Simulation summary

Within r2SCAN+rVV10, ZrNI [R-3m] is found to have a volume per atom of 21 Å^3/atom. LiV(PO4)F [P-1] was studied in r2SCAN+U+rVV10, where its volume per atom equals 11 Å^3/atom. Within LDA, PtCu5 [P4/mmm] is found to have a volume per atom of 12 Å^3/atom. La6PSb5 [C2/m] was studied in r2SCAN, where its volume per atom equals 34 Å^3/atom. Within r2SCAN+rVV10, ScIrSbTe5 [P21/m] is found to have a volume per atom of 29 Å^3/atom. Within vdW-DF3-opt2, A15 Ti3Ir [Pm-3n] is found to have a volume per atom of 15 Å^3/atom. In the lab, it shows a volume of 15.71 Å³/atom (diffraction). Tl3PaNp2S6 [C2/m] was studied in r2SCAN+rVV10, where its volume per atom equals 27 Å^3/atom. BaCu2O2 [I4_1/amd] was studied in r2SCANh, where its volume per atom equals 16 Å^3/atom. When it is measured, the volume is 16.48 Å³/atom (diffraction). Ti2TaAl3 [P2/m] was studied in MACE-MPA-0 (machine-learned potential), where its volume per atom equals 16 Å^3/atom. Within r2SCAN+rVV10, hexagonal K3Bi [P6_3cm] is found to have a volume per atom of 44 Å^3/atom. In experiments on K3Bi (P63/mmc), the volume is 45.17 Å³/atom (diffraction). A random solid solution of (YxLa1−x)2O3 (x = 0.75) [Ia-3] was studied in r2SCAN, where its volume per atom equals 16 Å^3/atom. Within r2SCAN+U, Ba2CrTaO6 [P63/mmc] is found to have a volume per atom of 13 Å^3/atom. Hf5Zn [P4/mmm] was studied in MACE-MPA-0 (machine-learned potential), where its volume per atom equals 21 Å^3/atom. Within PBEsol, AlB4N5 [I-4] (pressure: 4 GPa) is found to have a volume per atom of 7 Å^3/atom. Al8C3N4 [R-3m] was studied in r2SCAN, where its volume per atom equals 11 Å^3/atom. In experiments on it, the volume is 10.93 Å³/atom (diffraction). Sc6Ag5In [Cmmm] was studied in r2SCAN, where its volume per atom equals 20 Å^3/atom. ZrNiCuAl [P-3m1] was studied in HSE06, where its volume per atom equals 15 Å^3/atom. Within r2SCAN+rVV10, Y2MnBBi [P4/mmm] is found to have a volume per atom of 22 Å^3/atom. Within r2SCAN+rVV10, Cs2LaPrS4 [P2/m] is found to have a volume per atom of 32 Å^3/atom. Within HSE06, B4 MgSe is found to have a volume per atom of 26 Å^3/atom. LiH [Fm-3m] was studied in r2SCAN, where its volume per atom equals 8 Å^3/atom. When it is measured, the volume is 8.45 Å³/atom (diffraction). Within r2SCAN, ScCu6Si2 [P4/mmm] is found to have a volume per atom of 13 Å^3/atom. Suzuki-type Li6CoCl8 was studied in r2SCAN+U, where its volume per atom equals 18 Å^3/atom. In the lab, it shows a volume of 17.99 Å³/atom (diffraction). Within r2SCAN, TiRhBi [F-43m] is found to have a volume per atom of 20 Å^3/atom.